DFT results

formula	symmetry	system	theory	remark	result	expt.
tetragonal Ag₃YP	P4mm, #99	on the lattice of YPt3P	mBEEF	-	density of states within about 0.2 eV of the Fermi level 0.311 states/eV per atom	-
orthorhombic GaAlZn₂Au₄La₂	C222, #21	+3.6% shear strain between [100] and [010]	HSE06 hybrid DFT	doubtful: the k-mesh, or the interpolation on it, may be too coarse	density of states within about 0.2 eV of the Fermi level 0.543 states/eV per atom	-
tetragonal Cu₂USi₂	P4/nmm, #129	-	HSE12s	-	density of states within about 0.2 eV of the Fermi level 0.216 states/eV per atom; spin polarisation near the Fermi level 23.49 %; largest spin moment on one atom 2.001 μB	Cu2USi2 (I4/mmm): ordered moment 2 μB (for U, neutron powder diffraction)
monoclinic Ni₄Fe₂SeS₃	Cm, #8	-	r²SCAN+rVV10	-	density of states within about 0.2 eV of the Fermi level 0.530 states/eV per atom	-
hexagonal GaRh₃Ge₂	P6/mmm, #191	-	HSE03	-	density of states within about 0.2 eV of the Fermi level 0.303 states/eV per atom	-
YGa6	P4/nbm	(101) surface, 9.2 Å film	HSE06 hybrid DFT	-	density of states within about 0.2 eV of the Fermi level 0.297 states/eV per atom	-
rhombohedral VS₂	R3̄m, #166	-1.6% biaxial strain in the (0001) plane	HSE06+D3(BJ)	-	density of states within about 0.2 eV of the Fermi level 0.475 states/eV per atom; mean Fermi velocity 4.839 10⁵ m/s; energy relative to the unstrained cell 80.55 meV/atom; mean in-plane stress, positive in tension -4.106 GPa	-
rhombohedral GaAlPdBa	R3m, #160	on the lattice of BaPdZnGa	DFT (PBEsol)	-	density of states within about 0.2 eV of the Fermi level 0.721 states/eV per atom; mean Fermi velocity 3.706 10⁵ m/s; Drude plasma energy (mean over directions) 4.069 eV; Drude plasma energy (in the basal plane) 4.489 eV; resistivity times mean free path, ρλ (mean over directions) 16.18 10⁻¹⁶ Ω m²; resistivity times mean free path, ρλ (in the basal plane) 16.02 10⁻¹⁶ Ω m²	-
tetragonal Ni₅Pt₂Fe₃	P4/mmm, #123	-	WC	-	density of states within about 0.2 eV of the Fermi level 1.058 states/eV per atom; spin polarisation near the Fermi level -53.29 %; largest spin moment on one atom 2.788 μB	-
hexagonal InTa₄C₂As	P6̄m2, #187	-	r²SCAN+SOC	-	density of states within about 0.2 eV of the Fermi level 0.361 states/eV per atom	-
tetragonal Ni₄BC	P4/mmm, #123	-	DFT (PBEsol)	-	density of states within about 0.2 eV of the Fermi level 0.254 states/eV per atom	-
CsRbWF6	P3m1	-	DFT (PBEsol)	-	density of states within about 0.2 eV of the Fermi level 1.759 states/eV per atom; shear modulus (Hill average) 10.06 GPa; Young's modulus (Hill average) 26.47 GPa; Poisson's ratio (Hill average) 0.315; longitudinal speed of sound in a polycrystal 2.637 km/s; transverse speed of sound in a polycrystal 1.370 km/s	-
cubic TaO₂	Fm3̄m, #225	-	WC	-	density of states within about 0.2 eV of the Fermi level 1.422 states/eV per atom; mean Fermi velocity 1.846 10⁵ m/s	-
trigonal Al₃PN₂	P3m1, #156	-	DFT (PBEsol)	-	density of states within about 0.2 eV of the Fermi level 0.124 states/eV per atom; shear modulus (Hill average) 54.74 GPa; Young's modulus (Hill average) 143.8 GPa; elastic constant C11 193.6 GPa; elastic constant C12 65.02 GPa; elastic constant C13 92.55 GPa	-
rocksalt ThN	-	(0 0 1) surface plane, 12.8 Å film	DFT (PBEsol)	-	density of states within about 0.2 eV of the Fermi level 0.427 states/eV per atom	-
orthorhombic Cd₆PtPdSr₂	Amm2, #38	-	DFT (PBEsol)	doubtful	density of states within about 0.2 eV of the Fermi level 0.513 states/eV per atom	-
hexagonal GaHf₂C	P6₃/mmc, #194	-	SOGGA	-	density of states within about 0.2 eV of the Fermi level 0.284 states/eV per atom	-
orthorhombic Nb₂CSi	Pmm2, #25	on the lattice of W2CSi	DFT-LDA	-	density of states within about 0.2 eV of the Fermi level 0.687 states/eV per atom; mean Fermi velocity 3.079 10⁵ m/s	-
HfNbPtS6	P3m1	-3% biaxial strain in the (0001) plane	r²SCAN+D3(BJ)	-	density of states within about 0.2 eV of the Fermi level 0.247 states/eV per atom; energy relative to the unstrained cell 24.37 meV/atom; mean in-plane stress, positive in tension -6.602 GPa	-
trigonal PtSnS₂Te₂	P3m1, #156	+2% biaxial strain in the (0001) plane, other dimensions held	SCAN	-	density of states within about 0.2 eV of the Fermi level 0.274 states/eV per atom	-
triclinic SnAg₂GeAs₂	P1, #1	on the lattice of Au2SnGeAs2	r2SCAN meta-GGA	-	density of states within about 0.2 eV of the Fermi level 0.132 states/eV per atom	-
BeMn3Te4	P-4m2	-	DFT (PBEsol)	not the ground state	density of states within about 0.2 eV of the Fermi level 0.444 states/eV per atom; spin polarisation near the Fermi level -56.86 %; largest spin moment on one atom 4.223 μB	-
Ag2HgPbS2Se2	Fmm2	-	PBEsol+D3	-	density of states within about 0.2 eV of the Fermi level 0.210 states/eV per atom	-
tetragonal NiMnTa₂	P4/mmm, #123	-	r2SCAN meta-GGA	-	density of states within about 0.2 eV of the Fermi level 0.888 states/eV per atom; mean Fermi velocity 3.289 10⁵ m/s	-
tetragonal Pd₂YP₂	P4/nmm, #129	-	DFT (PBEsol)	-	density of states within about 0.2 eV of the Fermi level 0.281 states/eV per atom	-
tetragonal IrBa₂O₄	I4/mmm, #139	on the lattice of Sr2IrO4	r²SCAN+D3(BJ)	doubtful: the cells may be in different spin or electronic states, so their differences needn't come from the stated change	density of states within about 0.2 eV of the Fermi level 0.421 states/eV per atom	-
monoclinic NiGe₂	C2/m, #12	-	DFT (PBEsol)	-	density of states within about 0.2 eV of the Fermi level 0.332 states/eV per atom; shear modulus (Hill average) 53.18 GPa; Young's modulus (Hill average) 139.2 GPa; Poisson's ratio (Hill average) 0.309; longitudinal speed of sound in a polycrystal 5.018 km/s; transverse speed of sound in a polycrystal 2.640 km/s	-
B1 YSb	-	on the lattice of USb	r2SCAN meta-GGA	-	density of states within about 0.2 eV of the Fermi level 0.100 states/eV per atom	-
Pt5Al	P4/mmm	-	BEEF-vdW	-	density of states within about 0.2 eV of the Fermi level 1.110 states/eV per atom	-
rhombohedral GaMg₃	R3̄m, #166	(101̄1) surface plane, 10.4 Å film	r²SCAN+D3(BJ)-ATM+SOC	doubtful: the cells may differ in a second way, such as a distortion that only some of them made, so their differences needn't come from the stated change	density of states within about 0.2 eV of the Fermi level 0.279 states/eV per atom	-
tetragonal AlZnSr₄	P4/mmm, #123	-	WC	doubtful	density of states within about 0.2 eV of the Fermi level 0.788 states/eV per atom	-
cubic PbCo₂Fe	Fm3̄m, #225	-	WC	-	density of states within about 0.2 eV of the Fermi level 1.297 states/eV per atom; mean Fermi velocity 1.790 10⁵ m/s; spin polarisation near the Fermi level -71.35 %; largest spin moment on one atom 3.001 μB	-